Simulation summary

cubic strontium titanate; r2SCAN; volume 11.9 Å³ per atom [experiment: volume = 11.91 Å³/atom (diffraction)]
cubic Rb2NaPBr6 (Fm-3m); r2SCAN+rVV10; volume 31.1 Å³ per atom
monoclinic Cs2LiInI4 (P2/m); mBEEF (remark: doubtful: it relaxed to a cell whose proportions differ from the given one's by over 8%); volume 49.1 Å³ per atom
tetragonal Ba4HgIn (P4/mmm); r2SCAN; volume 47.2 Å³ per atom
tetragonal Ti5Ir (P4/mmm); PET-OMat-S (machine-learned potential); volume 16.5 Å³ per atom
monoclinic Ti3AlN (C2/m); r2SCAN; volume 13.9 Å³ per atom
monoclinic La2CoInO6 (P21/c); r2SCAN+U; volume 12.5 Å³ per atom
Ti6Ir7Ga16 (Fm-3m); r2SCAN; volume 15.4 Å³ per atom
tetragonal BaMn2Al2 (I4/mmm); MACE-MPA-0 (machine-learned potential) (remark: doubtful: it relaxed to a cell whose proportions differ from the given one's by over 8%); volume 22.4 Å³ per atom
rhombohedral tungsten disulfide; optB86b-vdW; volume 18.0 Å³ per atom [experiment: volume = 17.74 Å³/atom (diffraction)]
trigonal Cd4Zn2Se5Te (P3m1); HISS+SOC; volume 27.5 Å³ per atom
orthorhombic Ta2Nb5Ru (Pbam); r2SCAN; volume 17.4 Å³ per atom
nickelskutterudite (NiAs3); r2SCAN; volume 18.1 Å³ per atom
hexagonal SbSeBr (antimony selenobromide) (P63mc); PBEsol+D3; volume 28.5 Å³ per atom
monoclinic Ge2STe3 (Cm); r2SCAN+D3(BJ); volume 33.7 Å³ per atom
rhombohedral Ni3AgCu2In2 (R3m); MACE-MPA-0 (machine-learned potential); volume 14.4 Å³ per atom
Cs2ZnSiO4 (Cmc21); r2SCAN; volume 18.5 Å³ per atom
tetragonal Rb2NpI2Cl4 (I4/mmm); r2SCAN+U; volume 37.5 Å³ per atom
monoclinic Cs3SnCl6 (P21/c); r2SCAN+rVV10; volume 36.6 Å³ per atom
cubic Rb3MnH6 (Fm-3m); r2SCAN; volume 16.4 Å³ per atom
tetragonal MgCdSe2 (I-42d); r2SCAN+D3(BJ)+SOC; volume 27.0 Å³ per atom
tetragonal ZrTiMn2Co2Ga2 (P-4m2), (1,1) superlattice; PBEsol; volume 12.9 Å³ per atom
tetragonal Ba4Sr (I4/m); r2SCAN; volume 65.1 Å³ per atom
tetragonal Ag5(PO4)Se (P4/nmm); r2SCAN; volume 15.7 Å³ per atom